Computed values

According to r2SCAN+U, monoclinic cobalt metagermanate (CoGeO₃) (space group C2/c, monoclinic) has an electron effective mass in a direction tilted 6 degrees from the c axis of 0.33 m0, an electron mass in a direction 6° away from the perpendicular to the b–c plane of 0.36 m0 and a m_e*[010] of 0.38 m0.

At the r2SCAN level, Sr2Pd3CuSi4 (space group P-4m2) (remark: metallic, and in good metals electrons carry most of the heat) shows a Pugh's ratio B/G of 2.31, a longitudinal wave velocity of 5.06 km/s, a shear sound velocity of 2.65 km/s, a v_m of 2.96 km/s, a Debye temp. of 335 K and a minimum lattice thermal conductivity κ_min of 0.83 W/m·K.

At the PBEsol level, YZn2AlGa (space group P4/nmm) shows a V/N of 18 A^3/atom.

According to r2SCAN, Rb2Na2ZrS3Se (space group P1) (on the lattice of Cs2Na2ZrS3Se) (remark: without LO-TO splitting) has a highest Γ-point phonon frequency of 377 cm⁻¹.

Experimentally, IrSe2 (Pnma) has a = 20.94, b = 3.74, c = 5.93 Å (diffraction, on the paper's own axes). At the HSE06 level, orthorhombic iridium(IV) selenide (IrSe₂) (space group Pnma, orthorhombic) shows a cell length a of 20.953 Å, a unit cell dimension b of 3.748 Å and a c of 5.941 Å.

According to HSE06+SOC, free holes in chalcopyrite zinc tin diarsenide (space group I4̄2d, tetragonal) has a maximum PF/τ at 300 K of 7.8 ×10¹⁰ W/(m K² s), a maximum PF/τ at 600 K of 28 ×10¹⁰ W/(m K² s) and a maximum PF/τ at 900 K of 55 ×10¹⁰ W/(m K² s).

According to HSE06, orthorhombic VGa (space group Cmcm, orthorhombic) (under biaxial strain of +1.5% in the (001) plane, other dimensions fixed) has a wavenumber of the lowest-lying optical phonon at the Brillouin zone centre (negative if imaginary) of -101.6 cm⁻¹.

According to HSE06+SOC, CB electrons in cubic caesium tin chloride has a Seebeck coefficient (1e+18 cm⁻³ doping, 300 K) of -271 uV/K, a Seebeck coefficient (1e+19 cm⁻³ doping, 300 K) of -116 uV/K and a Seebeck coefficient (1e+20 cm⁻³ doping, 300 K) of -51 uV/K.

At the HSE06 level, Li4Pu3ZrSe8 (space group R-3m) shows a theoretical band gap of 0.0 eV.

According to HSE06, monoclinic Ba₂CaCuSb₂F₁₄ (space group C2/c, monoclinic) has a theoretical minimum direct band gap of 4.18 eV and a theoretical E_g^SOC of 4.18 eV.

At the r2SCAN level, monoclinic Zr₃FeGa₃ (space group C2/m, monoclinic) shows a shortest Fe–Ga distance of 2.39 Å, a distance between nearest gallium atoms of 2.49 Å and a shortest Zr–Ga distance of 2.77 Å.

At the GW (G0W0@r2SCAN) level, trigonal NiAs₂O₆ (space group P3̄1m, trigonal) shows a theoretical band gap of 4.5 eV.

At the r2SCAN level, F at an interstitial site adjacent to H at an interstitial site (Fᵢ–Hᵢ) in monoclinic zirconium(IV) oxide (space group P2₁/c, monoclinic) (remark: F_i–H_i can rearrange into a lower defect; F_i can rearrange into a lower defect) shows an E_b for Fᵢ⁻ + Hᵢ⁺ -> (Fᵢ-Hᵢ)⁰ (positive if bound) of 0.60 eV and an E_b for Fᵢ⁻ + Hᵢ⁻ -> (Fᵢ-Hᵢ)²⁻ (positive if bound) of -0.04 eV.

At the r2SCAN+U level, monoclinic Sm₂CoPdO₆ (space group P2₁/c, monoclinic) shows a cobalt electric field gradient (V_zz) of 8.96 ×10²¹ V/m², an EFG asymmetry parameter η at the Co site of 0.66, a magnitude of e²qQ/h at the Co site of 91.0 MHz and a highest-frequency Co NQR line of 18.6 MHz.

At the r2SCAN level, tetragonal Y₅AlSi₂ (space group I4/mcm, tetragonal) shows a d ln M/d ln V of 3.19 and an inverse volume compressibility of 57.8 GPa.

At the r2SCAN+SOC level, CB electrons in trigonal SrGaGeH (space group P3m1, trigonal) (remark: The undoped crystal's own electrons and holes change the coefficient by 10 μV/K or more up to 10¹⁸ per cm³ at 900 K, and the second set's often at heavier doping and lower temperature too. Those values hang on the gap, and on giving electrons and holes the same relaxation time. r2SCAN usually makes a gap too narrow. HSE06 gives these bands a gap of 0.97 eV) shows a Seebeck coefficient (1e+18 cm⁻³ doping, 300 K) of -508 uV/K, a Seebeck coefficient (1e+19 cm⁻³ doping, 300 K) of -312 uV/K, a Seebeck coefficient (1e+20 cm⁻³ doping, 300 K) of -131 uV/K and a Seebeck coefficient (1e+21 cm⁻³ doping, 300 K) of -33 uV/K.

According to r2SCAN with HSE06 band edges, C on N's site in Mg2GaSbN4 (space group Pmn21) (site 4b at 0.25 0.18 0.61) has a (0/-) level relative to the valence band maximum of 1.81 eV and a (0/-) level's depth below the conduction band minimum of 0.83 eV.

At the r2SCAN+rVV10 level, triclinic C₈H₁₆CuN₈Ni (space group P1̄, triclinic) shows an energy above hull (E_hull) of 163 meV/atom, a cohesive energy of 4.38 eV/atom and a density ρ of 1.83 g/cm3.

At the r2SCAN with HSE06 band edges level, P at the As position (PAs) in skutterudite cobalt triarsenide (growth conditions giving the lowest defect formation energy) shows a formation energy for E_F in the middle of the band gap of 0.16 eV.

At the r2SCAN level, monoclinic InAl₂SnS₆ (space group C2/c, monoclinic) shows an In 5s contribution to N(E_F) in states per eV per In atom of 0.023, an In 5p contribution to N(E_F) in states per eV per In atom of 0.009, an Al 3p contribution to N(E_F) in states per eV per Al atom of 0.056, a Sn 5s contribution to N(E_F) in states per eV per Sn atom of 0.64, a Sn 5p contribution to N(E_F) in states per eV per Sn atom of 0.041 and a S 3p contribution to N(E_F) in states per eV per S atom of 0.18.

At the optB88-vdW level, CsScZnF6 (space group P312) shows a bulk modulus B_0 of 45 GPa.

According to r2SCAN+SOC, GaAl3Sb4 (space group P-43m) has an electronic band gap at the r2SCAN+SOC level of 0.59 eV.

At the HSE06 level, trigonal U₂PH₂Se (space group P3̄m1, trigonal) shows a theoretical band gap of 0.0 eV.

At the B3LYP level, tetragonal ZnBeGe₂N₄ (space group I4̄, tetragonal) shows a theoretical band gap of 4.1 eV.

According to r2SCAN, orthorhombic W₃Mo₂ (space group Fmmm, orthorhombic) (ε_[001] = +0.75%, uniaxial) has a V/N of 16 A^3/atom.

At the r2SCAN level, W-phase YMgZn₂ shows an ε″ (interband, 0.5 eV) of 6.8, an ε″ (interband, 0.75 eV) of 11, an ε″ (interband, 1 eV) of 20, an ε″ (interband, 1.25 eV) of 27, an ε″ (interband, 1.5 eV) of 22 and an ε″ (interband, 2 eV) of 11.

According to r2SCAN+rVV10, orthorhombic La₃Sb₂S (space group Fddd, orthorhombic) has a La 5d contribution to N(E_F) in states per eV per La atom of 0.49, a La 4f contribution to N(E_F) in states per eV per La atom of 0.082, a Sb 5s contribution to N(E_F) in states per eV per Sb atom of 0.002, a Sb 5p contribution to N(E_F) in states per eV per Sb atom of 0.088 and a S 3p contribution to N(E_F) in states per eV per S atom of 0.040.

According to r2SCAN+U+rVV10, monoclinic KNaFe₂I₈ (space group C2/m, monoclinic) has a K 3p electron count per atom (filled states) of 6.0, a barycentre of the filled part of the K 3p band referenced to the valence band edge E_v of -13.09 eV, a Fe 3d electron count per atom (filled states) of 6.1, a barycentre of the filled part of the Fe 3d band referenced to the valence band edge E_v of -5.57 eV, an I 5p electron count per atom (filled states) of 5.5 and a barycentre of the filled part of the I 5p band referenced to the valence band edge E_v of -1.40 eV.

At the r2SCAN+rVV10 level, trigonal CdAl₂Br₆Cl₂ (space group P3̄, trigonal) shows a shortest Al–Cl distance of 2.09 Å, a shortest Al–Br distance of 2.34 Å and a shortest Cd–Br distance of 2.78 Å.

According to r2SCAN, half-Heusler YPdSb has a mean on-site interatomic force constant (IFC) for Y of 129 N/m, a mean on-site interatomic force constant (IFC) for Pd of 92 N/m and a mean on-site interatomic force constant (IFC) for Sb of 123 N/m.

According to r2SCAN+U+rVV10, CrNbO5 (space group P4/n) has a largest atom-resolved magnetic moment of 0.85 Bohr magnetons, a saturation magnetisation μ_0M_s of 0.13 T, a magnitude of the spin polarisation P at the Fermi energy of 100 % and an energy of the lowest non-ferromagnetic order relative to the ferromagnetic state of 11 meV per magnetic atom.

According to HSE06, monoclinic SrInPaO₅ (space group C2/c, monoclinic) has a theoretical minimum direct band gap of 4.51 eV, a theoretical E_g^SOC of 4.14 eV and a theoretical smallest same-k valence-to-conduction gap with SOC of 4.25 eV.